Simulation summary

With DFT-PBEsol, we obtain for tetragonal germanium(IV) oxide (GeO2) an average linear CTE at 300 K of 5.592 ×10⁻⁶ K⁻¹, a macroscopic Grüneisen parameter at 300 K of 1.224, a C_p at 300 K of 52.35 J/(mol K) and an entropy at 298.15 K of 42.30 J/(mol K). When GeO2 (P42/mnm) is measured, the linear thermal expansion coefficient is 4.51 10⁻⁶/K (tetragonal, 300 K, directional average), the Grüneisen parameter is 1.166 (rutile, 293 K, thermal, from Hill average bulk modulus, ultrasonic pulse), the heat capacity is 50.166 J/(mol K) (crII, 298.15 K) and the standard entropy is 9.5 cal/(mol K) (tetragonal, 298 K).

With DFT-PBEsol, we obtain for WSiC₂ (P6₃mc, hexagonal) a lowest zone-center optical phonon frequency (negative if imaginary) of 57.54 cm^-1, an average linear CTE at 300 K of 2.513 ×10⁻⁶ K⁻¹, a macroscopic Grüneisen parameter at 300 K of 0.720, a C_p at 300 K of 68.56 J/(mol K) and an entropy at 298.15 K of 75.60 J/(mol K).

Calculations on half-Heusler ZrCoBi with PET-OMAD, quasi-harmonic to first order, at constant pressure (on a structure that the potential relaxed and DFT didn't) yield a MLIP-predicted specific heat at constant pressure at 300 K of 71.7 J/(mol K).

Calculations on CaAuBi (F4̄3m, cubic) with DFT-PBEsol yield a lowest zone-center optical phonon frequency (negative if imaginary) of 92.66 cm^-1, an average linear CTE at 300 K of 15.69 ×10⁻⁶ K⁻¹, a macroscopic Grüneisen parameter at 300 K of 1.852, a C_p at 300 K of 74.94 J/(mol K) and an entropy at 298.15 K of 134.58 J/(mol K).

With r²SCAN, harmonic, we obtain for lithium zinc orthophosphate (LiZnPO₄) (Pnma, orthorhombic) an upper edge divided by lower edge of the lowest-frequency gap in the r2SCAN phonon spectrum (set to 1 without a gap) of 1.04, a r2SCAN zero-point vibrational energy of 84.4 meV/atom and a vib. entropy (298 K, r2SCAN) of 116.9 J/(mol K).

Calculations on columbium carbide (NbC) (R3̄m, rhombohedral) with PBEsol with the coupling to phonons yield a γ of 5.10 mJ/(mol K²). In the lab, NbC (Fm-3m) shows a Sommerfeld coefficient of 3 mJ/(mol K²) (from the normal state's heat capacity, on a pressed powder).

With DFT-PBEsol, we obtain for delafossite copper aluminum dioxide (CuAlO2) (R3̄m, rhombohedral) an entropy at 298.15 K of 65.20 J/(mol K). Experimentally, it has a standard entropy of 67 J/(mol K) (298 K).

Calculations on SrAgP (P6₃/mmc, hexagonal) with DFT-PBEsol yield an entropy at 298.15 K of 112.77 J/(mol K).

With DFT-PBEsol, we obtain for elemental chromium (Cr) (Im3̄m, cubic) an average linear CTE at 300 K of 6.308 ×10⁻⁶ K⁻¹, a macroscopic Grüneisen parameter at 300 K of 1.616, a C_p at 300 K of 22.55 J/(mol K) and an entropy at 298.15 K of 22.11 J/(mol K). Measurements on it find a linear thermal expansion coefficient of 4.9 10⁻⁶/K (298 K, CRC Handbook value), a Grüneisen parameter of 0.9, a heat capacity of 23.35 J/(mol K) (A2 (bcc), 298 K) and a standard entropy of 23.8 J/(mol K) (298.15 K, evaluated compilation).

Calculations on AlBAs₂ (P4̄m2, tetragonal) with DFT-PBEsol yield a lowest zone-center optical phonon frequency (negative if imaginary) of 117.6 cm^-1, an average linear CTE at 300 K of 4.598 ×10⁻⁶ K⁻¹, a basal-plane linear expansion coefficient α_⊥ at 300 K of 4.591 ×10⁻⁶ K⁻¹, a linear thermal expansivity along c at 300 K of 4.614 ×10⁻⁶ K⁻¹, a macroscopic Grüneisen parameter at 300 K of 0.700 and a C_p at 300 K of 81.80 J/(mol K).

With a learned potential, harmonic, at constant volume, on a structure that the potential relaxed and DFT didn't, we obtain for Cs₂CrO₃ (C2/c, monoclinic) a harmonic heat capacity at 298 K by a learned potential of 123.6 J/(mol K).

With PET-OMAD-S (machine-learned potential), we obtain for indium monochloride (InCl) (Cmcm, orthorhombic) a lowest zone-center optical phonon frequency (negative if imaginary) of 26.29 cm^-1, an average linear CTE at 300 K of 43.37 ×10⁻⁶ K⁻¹, a macroscopic Grüneisen parameter at 300 K of 1.869, a C_p at 300 K of 52.74 J/(mol K) and an entropy at 298.15 K of 104.78 J/(mol K). In experiments on InCl (P213), the heat capacity is 51.5 J/(mol K) (298 K) and the standard entropy is 96.2 J/(mol K) (298 K).

Calculations on ScTiRu₂ (P4/mmm, tetragonal) with PET-OMAD-S (machine-learned potential) yield an average linear CTE at 300 K of 8.552 ×10⁻⁶ K⁻¹, a macroscopic Grüneisen parameter at 300 K of 1.714, a C_p at 300 K of 93.44 J/(mol K) and an entropy at 298.15 K of 115.52 J/(mol K).

With PET-OMAD-S (machine-learned potential), we obtain for α-scandium (Sc) a lowest zone-center optical phonon frequency (negative if imaginary) of 135.3 cm^-1, an average linear CTE at 300 K of 8.460 ×10⁻⁶ K⁻¹, a macroscopic Grüneisen parameter at 300 K of 0.733, a C_p at 300 K of 23.98 J/(mol K) and an entropy at 298.15 K of 34.72 J/(mol K). In the lab, Sc (P63/mmc) shows a linear thermal expansion coefficient of 10.2 10⁻⁶/K (α, close-packed hexagonal, polycrystal, 297 K), a Grüneisen parameter of 1.17 (hcp, lattice part, thermal expansion and heat capacity), a heat capacity of 25.52 J/(mol K) (298.15 K) and a standard entropy of 34.6 J/(mol K) (298.15 K, evaluated compilation).

Calculations on RbO₃I (R3m, rhombohedral) with DFT-PBEsol yield an average linear CTE at 300 K of 39.27 ×10⁻⁶ K⁻¹, a macroscopic Grüneisen parameter at 300 K of 1.658, a C_p at 300 K of 110.20 J/(mol K) and an entropy at 298.15 K of 157.35 J/(mol K).

With PET-OMAD-S (machine-learned potential), we obtain for ordered Ge₀.₂₅Si₀.₇₅ (P3m1, trigonal) a lowest zone-center optical phonon frequency (negative if imaginary) of 61.88 cm^-1, an average linear CTE at 300 K of 1.800 ×10⁻⁶ K⁻¹, a basal-plane linear expansion coefficient α_⊥ at 300 K of 3.864 ×10⁻⁶ K⁻¹, a linear thermal expansivity along c at 300 K of -2.327 ×10⁻⁶ K⁻¹, a macroscopic Grüneisen parameter at 300 K of 0.263 and a C_p at 300 K of 20.91 J/(mol K).

With PET-OMAD-S (machine-learned potential), we obtain for B1 barium monoselenide (BaSe) (under 1.5 GPa pressure) an average linear CTE at 300 K of 13.50 ×10⁻⁶ K⁻¹, a macroscopic Grüneisen parameter at 300 K of 1.505, a C_p at 300 K of 49.78 J/(mol K) and an entropy at 298.15 K of 90.64 J/(mol K). When BaSe (B1, Fm-3m) at ambient pressure is measured, the standard entropy is 90.8 J/(mol K) (298.15 K).

With PET-OMAD-S (machine-learned potential), we obtain for NaZnAs (P4/nmm, tetragonal) a lowest zone-center optical phonon frequency (negative if imaginary) of 74.39 cm^-1, an average linear CTE at 300 K of 27.79 ×10⁻⁶ K⁻¹, a basal-plane linear expansion coefficient α_⊥ at 300 K of 31.88 ×10⁻⁶ K⁻¹, a linear thermal expansivity along c at 300 K of 19.61 ×10⁻⁶ K⁻¹, a macroscopic Grüneisen parameter at 300 K of 1.650 and a C_p at 300 K of 74.88 J/(mol K).

Calculations on ilmenite-type magnesium metagermanate (MgGeO3) (R3̄, rhombohedral) with PET-OMAD-S (machine-learned potential) yield a lowest zone-center optical phonon frequency (negative if imaginary) of 194.3 cm^-1, an average linear CTE at 300 K of 7.323 ×10⁻⁶ K⁻¹, a basal-plane linear expansion coefficient α_⊥ at 300 K of 7.522 ×10⁻⁶ K⁻¹, a linear thermal expansivity along c at 300 K of 6.927 ×10⁻⁶ K⁻¹, a macroscopic Grüneisen parameter at 300 K of 1.231 and a C_p at 300 K of 90.75 J/(mol K). Experimentally, MgGeO3 (R-3) has a linear thermal expansion coefficient of 7.77 10⁻⁶/K (333 K, X-ray powder diffraction) and a linear thermal expansion coefficient of 6.84 10⁻⁶/K (in the basal plane, 315 K, X-ray powder diffraction).

With r²SCAN+rVV10, harmonic, we obtain for AlI₂Br (C2/m, monoclinic) an upper edge divided by lower edge of the lowest-frequency gap in the r2SCAN phonon spectrum (set to 1 without a gap) of 1.25, a r2SCAN zero-point vibrational energy of 25.8 meV/atom, a vib. entropy (298 K, r2SCAN) of 189.6 J/(mol K) and a harmonic heat capacity C_V at 298 K (r2SCAN) of 93.6 J/(mol K).

Calculations on Ti₂WGe₂ (P4/mbm, tetragonal) with a learned potential, quasi-harmonic to first order, at constant pressure, on a structure that the potential relaxed and DFT didn't yield a MLIP-predicted specific heat at constant pressure at 300 K of 115.5 J/(mol K).

Calculations on Co₂(CN₂)₃ (R3̄c, rhombohedral) with r²SCAN, harmonic, at constant volume yield a harmonic heat capacity C_V at 298 K (r2SCAN) of 162 J/(mol K).

Calculations on Ti₂Ge₂SbTe (P4mm, tetragonal) with a learned potential, harmonic, at constant volume, on a structure that the potential relaxed and DFT didn't yield a harmonic heat capacity at 298 K by a learned potential of 140.4 J/(mol K).

Calculations on Ba₄Ag₃ (I4̄3d, cubic) with PBEsol, quasi-harmonic to first order, at constant pressure, with the electrons' part, if any yield a heat capacity at constant pressure at 300 K by PBEsol of 182.0 J/(mol K).